DFT results

r²SCAN run on tetragonal Zr2FeCo (space group P4/mmm) finished: energy above hull = 52 meV/atom, cohesive energy = 5.37 eV/atom, states at Fermi level = 0.52 per eV per atom, unenhanced Sommerfeld coefficient = 4.88 mJ/(mol K²), density = 7.52 g/cm³
PBEsol+DMFT run on trigonal Ni2Sn3 (space group P-3m1), constrained to the Ni2In3 lattice finished: electronic heat capacity coefficient γ = 6.225 mJ/(mol K²)
r²SCAN run on monoclinic Sc5Ga5Al2 (space group C2/m) finished: energy above hull = 73 meV/atom, cohesive energy = 4.05 eV/atom, states at Fermi level = 0.46 per eV per atom, unenhanced Sommerfeld coefficient = 13.1 mJ/(mol K²), density = 4.68 g/cm³
r²SCAN run on monoclinic CeNd5N6 (space group C2/m) finished: energy above hull = 0.0 meV/atom, states at Fermi level = 0.24 per eV per atom, unenhanced Sommerfeld coefficient = 6.7 mJ/(mol K²), density = 7.77 g/cm³
r²SCAN run on Pt2TiAl (space group Pmmm) finished: energy above hull = 15 meV/atom, cohesive energy = 5.95 eV/atom, states at Fermi level = 0.38 per eV per atom, unenhanced Sommerfeld coefficient = 3.60 mJ/(mol K²), density = 12.93 g/cm³, formation energy with spin-orbit coupling = -1.020 eV/atom
r²SCAN run on Cr3PdPt12 (space group P4/mmm) finished: energy above hull = 0.0 meV/atom, cohesive energy = 5.44 eV/atom, states at Fermi level = 1.26 per eV per atom, unenhanced Sommerfeld coefficient = 47.5 mJ/(mol K²), density = 18.1 g/cm³, formation energy with spin-orbit coupling = -0.258 eV/atom
r²SCAN run on orthorhombic Zr6AlSe2 (space group Pnnm) finished: energy above hull = 0.0 meV/atom, cohesive energy = 5.61 eV/atom, states at Fermi level = 0.63 per eV per atom, unenhanced Sommerfeld coefficient = 13.32 mJ/(mol K²), density = 6.49 g/cm³
r²SCAN run on orthorhombic Ca2Pd5Zn4 (space group Fmmm) finished: energy above hull = 65 meV/atom, cohesive energy = 3.36 eV/atom, states at Fermi level = 0.36 per eV per atom, unenhanced Sommerfeld coefficient = 9.5 mJ/(mol K²), density = 7.09 g/cm³
r²SCAN+rVV10 run on Sc2Te5O13 (space group P-1) finished: vibrational entropy (50 K) = 36 J/(mol K), vibrational entropy (100 K) = 116 J/(mol K), vibrational entropy (200 K) = 286 J/(mol K), vibrational entropy (298 K) = 426 J/(mol K), vibrational entropy (600 K) = 728 J/(mol K), vibrational entropy (1000 K) = 972 J/(mol K)
PBEsol+DMFT run on monoclinic nickel monosilicide (NiSi) (space group C2/m) finished: electronic heat capacity coefficient γ = 1.956 mJ/(mol K²); vs measured: NiSi (Pnma): Sommerfeld coefficient = 1.73 mJ/(mol K²)
r²SCAN run on Zr5In2C3 (space group R-3m) finished: energy above hull = 0.0 meV/atom, cohesive energy = 6.49 eV/atom, states at Fermi level = 0.24 per eV per atom, unenhanced Sommerfeld coefficient = 5.8 mJ/(mol K²), density = 6.91 g/cm³
PBEsol+DMFT run on CaRhFeP2 (space group I-4m2) finished: electronic heat capacity coefficient γ = 10.515 mJ/(mol K²)
r²SCAN run on orthorhombic TiNiIrPt (space group Pmmm) finished: energy above hull = 2 meV/atom, cohesive energy = 6.29 eV/atom, states at Fermi level = 0.34 per eV per atom, unenhanced Sommerfeld coefficient = 3.24 mJ/(mol K²), density = 15 g/cm³, formation energy with spin-orbit coupling = -0.749 eV/atom
PET-MAD, harmonic, on a structure that the potential relaxed and DFT didn't run on rhombohedral Mo3PN4 (space group R3m) finished: ratio of the lowest phonon gap's upper edge to its lower (1 if there is no gap) by a learned potential = 1.12, zero-point energy by a learned potential = 77.4 meV per atom, vibrational entropy at 298 K by a learned potential = 122.4 J/(mol K)
r²SCAN run on hexagonal Y3NiAlS7 (space group P63) finished: vibrational entropy (50 K) = 26 J/(mol K), vibrational entropy (100 K) = 98 J/(mol K), vibrational entropy (200 K) = 236 J/(mol K), vibrational entropy (298 K) = 340 J/(mol K), vibrational entropy (600 K) = 536 J/(mol K), vibrational entropy (1000 K) = 686 J/(mol K)
r²SCAN run on orthorhombic MnAlP (space group Pnma) finished: energy above hull = 217 meV/atom, cohesive energy = 3.77 eV/atom, states at Fermi level = 0.23 per eV per atom, unenhanced Sommerfeld coefficient = 1.59 mJ/(mol K²), density = 4.76 g/cm³
r²SCAN run on triclinic K6Pb2O5 (space group P-1) finished: isochoric heat capacity (50 K) = 103 J/(mol K), isochoric heat capacity (100 K) = 191 J/(mol K), isochoric heat capacity (200 K) = 268 J/(mol K), isochoric heat capacity (298 K) = 295 J/(mol K), isochoric heat capacity (600 K) = 316 J/(mol K), isochoric heat capacity (1000 K) = 321 J/(mol K)
r²SCAN run on cubic W3Ir (space group Pm-3n) finished: lowest optical phonon at the zone centre (negative if imaginary) = 85.02 cm⁻¹, mean linear thermal expansion coefficient at 300 K = 6.617 10⁻⁶/K, mean Grüneisen parameter at 300 K = 2.535, heat capacity at constant pressure at 300 K = 100.12 J/(mol K), entropy at 298.15 K = 158.04 J/(mol K)
r²SCAN run on monoclinic Y2ZnO4 (space group C2/m) finished: isochoric heat capacity (50 K) = 23.8 J/(mol K), isochoric heat capacity (100 K) = 63.0 J/(mol K), isochoric heat capacity (200 K) = 115.5 J/(mol K), isochoric heat capacity (298 K) = 140.7 J/(mol K), isochoric heat capacity (600 K) = 164.5 J/(mol K), isochoric heat capacity (1000 K) = 170.8 J/(mol K)
r²SCAN run on cubic Mo2Mn21C6 (space group Fm-3m) finished: energy above hull = 100 meV/atom, cohesive energy = 4.28 eV/atom, states at Fermi level = 0.42 per eV per atom, unenhanced Sommerfeld coefficient = 28.7 mJ/(mol K²), density = 7.70 g/cm³
PBEsol+DMFT run on tetragonal CaRuN (space group P42/mmc) finished: electronic heat capacity coefficient γ = 4.740 mJ/(mol K²)
a learned potential, harmonic, on a structure that the potential relaxed and DFT didn't run on monoclinic Si27O52 (space group C2) finished: ratio of the lowest phonon gap's upper edge to its lower (1 if there is no gap) by a learned potential = 1.18, zero-point energy by a learned potential = 105.9 meV per atom, vibrational entropy at 298 K by a learned potential = 1082 J/(mol K)
PBEsol+DMFT run on cubic MgCo2In (space group Fm-3m) finished: electronic heat capacity coefficient γ = 8.660 mJ/(mol K²)
r²SCAN run on tetragonal V3Mn2Co (space group P4/mmm) finished: energy above hull = 60 meV/atom, cohesive energy = 4.35 eV/atom, states at Fermi level = 0.64 per eV per atom, unenhanced Sommerfeld coefficient = 9.00 mJ/(mol K²), density = 7.08 g/cm³
PBEsol+DMFT run on monoclinic NiPtTe10 (space group C2/m) finished: electronic heat capacity coefficient γ = 14.17 mJ/(mol K²)
r²SCAN run on monoclinic Ca8Ga2Si (space group C2/m) finished: energy above hull = 40 meV/atom, cohesive energy = 2.80 eV/atom, states at Fermi level = 0.38 per eV per atom, unenhanced Sommerfeld coefficient = 9.9 mJ/(mol K²), density = 2.43 g/cm³
r²SCAN run on orthorhombic NiPt5Zn2 (space group Pbam) finished: energy above hull = 21 meV/atom, cohesive energy = 4.85 eV/atom, states at Fermi level = 0.71 per eV per atom, unenhanced Sommerfeld coefficient = 13.44 mJ/(mol K²), density = 16.97 g/cm³, formation energy with spin-orbit coupling = -0.331 eV/atom
PBEsol+DMFT run on cubic IrRhIn2(110) slab (space group Fm-3m), 9.1-Å-thick slab finished: electronic heat capacity coefficient γ = 5.844 mJ/(mol K²)
r²SCAN run on hexagonal Hf2PdZn3 (space group P6/mmm) finished: energy above hull = 51 meV/atom, cohesive energy = 3.92 eV/atom, states at Fermi level = 0.64 per eV per atom, unenhanced Sommerfeld coefficient = 9.06 mJ/(mol K²), density = 10.98 g/cm³, formation energy with spin-orbit coupling = -0.384 eV/atom
r²SCAN run on Ba2AlSi (space group Amm2) finished: energy above hull = 34 meV/atom, cohesive energy = 3.48 eV/atom, states at Fermi level = 0.36 per eV per atom, unenhanced Sommerfeld coefficient = 3.36 mJ/(mol K²), density = 3.94 g/cm³
r²SCAN run on Cu7In3 with 2/12 substitution of In atoms by Bi finished: volume change on forming from the elements = -9.84 %, heat of formation = 0.00813 eV/atom, energy above competing phases = 0.039 eV/atom
r²SCAN run on atokite (Pd3Sn) finished: mean linear thermal expansion coefficient at 300 K = 13.51 10⁻⁶/K, mean Grüneisen parameter at 300 K = 2.742, heat capacity at constant pressure at 300 K = 99.60 J/(mol K), entropy at 298.15 K = 155.80 J/(mol K); vs measured: linear thermal expansion coefficient = 12.8 10⁻⁶/K (293 K)